{"formula": "orthorhombic Au2ScLa3", "sg": "Ibam", "xc": "r²SCAN", "distance to the convex hull [meV/atom]": 51, "cohesion energy [eV per atom]": 4.39, "DOS at E_F [per eV per atom]": 1.02, "γ_bare [mJ/(mol K²)]": 14.40, "crystal density [g/cm3]": 7.97, "ΔE_f with SOC [eV per atom]": -0.641}
{"formula": "In5Sn", "sg": "C2/m", "xc": "r²SCAN", "cohesion energy [eV per atom]": 2.52, "DOS at E_F [per eV per atom]": 0.43, "γ_bare [mJ/(mol K²)]": 6.00, "crystal density [g/cm3]": 7.09, "ΔE_f with SOC [eV per atom]": 0.020}
{"formula": "orthorhombic BaO6", "sg": "Pbca", "xc": "r²SCAN", "distance to the convex hull [meV/atom]": 84, "cohesion energy [eV per atom]": 3.55, "DOS at E_F [per eV per atom]": 0.10, "γ_bare [mJ/(mol K²)]": 1.61, "crystal density [g/cm3]": 3.55}
{"formula": "monoclinic K2SiO2N2H4", "sg": "P21/c", "xc": "r²SCAN", "lattice vibrational entropy at 50 K [J/(mol K)]": 18, "lattice vibrational entropy at 100 K [J/(mol K)]": 58, "lattice vibrational entropy at 200 K [J/(mol K)]": 129, "lattice vibrational entropy at 298 K [J/(mol K)]": 185, "lattice vibrational entropy at 600 K [J/(mol K)]": 311, "lattice vibrational entropy at 1000 K [J/(mol K)]": 424}
{"formula": "Sc6HfZr3", "sg": "P21/m", "xc": "r²SCAN", "distance to the convex hull [meV/atom]": 60, "cohesion energy [eV per atom]": 4.71, "DOS at E_F [per eV per atom]": 1.12, "γ_bare [mJ/(mol K²)]": 26.5, "crystal density [g/cm3]": 5.03, "ΔE_f with SOC [eV per atom]": 0.047}
{"formula": "cubic Ru3Ta", "sg": "Pm-3m", "xc": "PBEsol+DMFT", "electronic specific heat coefficient C_el/T [mJ/(mol K²)]": 11.672}
{"formula": "rhombohedral Ga2Ta5C3", "sg": "R-3m", "xc": "r²SCAN", "distance to the convex hull [meV/atom]": 0.0, "cohesion energy [eV per atom]": 7.44, "DOS at E_F [per eV per atom]": 0.20, "γ_bare [mJ/(mol K²)]": 4.7, "crystal density [g/cm3]": 13.26, "ΔE_f with SOC [eV per atom]": -0.614}
{"formula": "CsCl-type CsI", "sg": "Pm-3m", "xc": "PET-OMAD-S (machine-learned potential)", "mean coefficient of linear thermal expansion at T = 300 K [ppm/°C]": 43.52, "average Grüneisen parameter at 300 K": 1.751, "heat capacity C_p at 300 K [J/(mol K)]": 53.04, "S(298.15 K) [J/(mol K)]": 123.12, "experiment": "linear thermal expansion coefficient = 49 10⁻⁶/K (295 K), Grüneisen parameter = 1.94, heat capacity = 51.9 J/(mol K) (298 K), standard entropy = 127 J/(mol K) (298 K)"}
{"formula": "orthorhombic Ga3La2Ge", "sg": "Pmm2", "xc": "r²SCAN", "distance to the convex hull [meV/atom]": 0.0, "cohesion energy [eV per atom]": 4.23, "DOS at E_F [per eV per atom]": 0.38, "γ_bare [mJ/(mol K²)]": 5.34, "crystal density [g/cm3]": 6.58}
{"formula": "orthorhombic V2NbP", "sg": "Cmcm", "case": "(001) in-plane biaxial strain of -1%", "xc": "PBEsol+DMFT", "electronic specific heat coefficient C_el/T [mJ/(mol K²)]": 5.828}
{"formula": "monoclinic SbAs2P", "sg": "Pm", "xc": "r²SCAN+rVV10", "C_V at 50 K [J/(mol K)]": 35.6, "C_V at 100 K [J/(mol K)]": 63.6, "C_V at 200 K [J/(mol K)]": 86.4, "C_V at 298 K [J/(mol K)]": 93.2, "C_V at 600 K [J/(mol K)]": 98.0, "C_V at 1000 K [J/(mol K)]": 99.2}
{"formula": "α-Zr2O9P2", "sg": "C2/m", "xc": "r²SCAN", "lattice vibrational entropy at 50 K [J/(mol K)]": 12, "lattice vibrational entropy at 100 K [J/(mol K)]": 49, "lattice vibrational entropy at 200 K [J/(mol K)]": 135, "lattice vibrational entropy at 298 K [J/(mol K)]": 211, "lattice vibrational entropy at 600 K [J/(mol K)]": 386, "lattice vibrational entropy at 1000 K [J/(mol K)]": 537}
{"formula": "Mg8Rh4B", "sg": "Fd-3m", "xc": "r²SCAN", "isobaric heat capacity at 300 K [J/(mol K)]": 300, "specific heat capacity at 300 K [kJ/(kg K)]": 0.487, "electronic specific heat C_el [J/(mol K)]": 4}
{"formula": "rhombohedral LaNaSe2", "sg": "R-3m", "xc": "r²SCAN+rVV10", "lattice vibrational entropy at 50 K [J/(mol K)]": 20.4, "lattice vibrational entropy at 100 K [J/(mol K)]": 62.0, "lattice vibrational entropy at 200 K [J/(mol K)]": 122.0, "lattice vibrational entropy at 298 K [J/(mol K)]": 160.0, "lattice vibrational entropy at 600 K [J/(mol K)]": 228.4, "lattice vibrational entropy at 1000 K [J/(mol K)]": 279.2}
{"formula": "monoclinic Ti2Hf2N3(0 0 1)", "sg": "C2/m", "case": "thickness t = 5.1 Å", "xc": "PBEsol+DMFT", "electronic specific heat coefficient C_el/T [mJ/(mol K²)]": 18.676}
{"formula": "trigonal ordered Hf0.5Zr1.5N", "sg": "P-3m1", "xc": "r²SCAN", "distance to the convex hull [meV/atom]": 29, "cohesion energy [eV per atom]": 6.85, "DOS at E_F [per eV per atom]": 0.68, "γ_bare [mJ/(mol K²)]": 4.83, "crystal density [g/cm3]": 8.24, "ΔE_f with SOC [eV per atom]": -1.347}
{"formula": "cubic GaCo2Ti", "sg": "Fm-3m", "case": "(001) in-plane biaxial strain of +3%", "xc": "PBEsol+DMFT", "electronic specific heat coefficient C_el/T [mJ/(mol K²)]": 18.552}
{"formula": "congolite (Fe3B7O13Cl)", "xc": "r²SCAN+U", "lattice vibrational entropy at 50 K [J/(mol K)]": 10, "lattice vibrational entropy at 100 K [J/(mol K)]": 55, "lattice vibrational entropy at 200 K [J/(mol K)]": 166, "lattice vibrational entropy at 298 K [J/(mol K)]": 276, "lattice vibrational entropy at 600 K [J/(mol K)]": 564, "lattice vibrational entropy at 1000 K [J/(mol K)]": 830}
{"formula": "tetragonal Pt2MnMg", "sg": "P4/mmm", "xc": "r²SCAN", "distance to the convex hull [meV/atom]": 16, "cohesion energy [eV per atom]": 4.90, "DOS at E_F [per eV per atom]": 0.20, "γ_bare [mJ/(mol K²)]": 1.88, "crystal density [g/cm3]": 12.89, "ΔE_f with SOC [eV per atom]": -0.788}
{"formula": "VMo4GeSi2", "sg": "I4/mcm", "case": "(101) surface, 4.3 Å film", "xc": "PBEsol+DMFT", "electronic specific heat coefficient C_el/T [mJ/(mol K²)]": 10.928}
{"formula": "orthorhombic SnGaCu4", "sg": "Cmcm", "xc": "r²SCAN", "distance to the convex hull [meV/atom]": 27, "cohesion energy [eV per atom]": 3.66, "DOS at E_F [per eV per atom]": 0.29, "γ_bare [mJ/(mol K²)]": 4.08, "crystal density [g/cm3]": 8.61, "ΔE_f with SOC [eV per atom]": -0.044}
{"formula": "CuSn2Sb3", "sg": "Cc", "xc": "r²SCAN, harmonic", "r2SCAN vibrational entropy at 298 K [J/(mol K)]": 252.6, "highest zone-centre mode frequency from r²SCAN, neglecting LO–TO splitting [cm-1]": 206, "softest unstable phonon frequency calculated with the r2SCAN functional (negative, or 0 if there is none) [cm-1]": 0, "r2SCAN-calculated lowest optical vibrational frequency at Γ (minus sign for imaginary modes) [cm-1]": 37, "r2SCAN phonon frequency averaged over all modes [cm-1]": 123, "zero-point energy (r2SCAN) [meV/atom]": 22.9}
{"formula": "tetragonal Pd2BaSb2", "sg": "I4/mmm", "case": "under uniaxial strain of +1.2% in the [100] direction", "xc": "PBEsol+DMFT", "electronic specific heat coefficient C_el/T [mJ/(mol K²)]": 4.765}
{"formula": "CrIr7", "sg": "Fm-3m", "case": "+1.5% biaxial strain in the (111) plane", "xc": "PBEsol+DMFT", "electronic specific heat coefficient C_el/T [mJ/(mol K²)]": 33.640}